rhombohedral beryllium silicon nitride (BeSiN2) (R-3m, rhombohedral) / AFQMC on the volume (with the RPA's size correction) / equilibrium volume V_0 from auxiliary-field QMC 6.97 Å³ per atom / auxiliary-field quantum Monte Carlo correction to the volume 0.3 % / AFQMC bulk modulus 287 GPa; vs observed: BeSiN2 (Pna21): volume 8.36 Å³/atom (diffraction)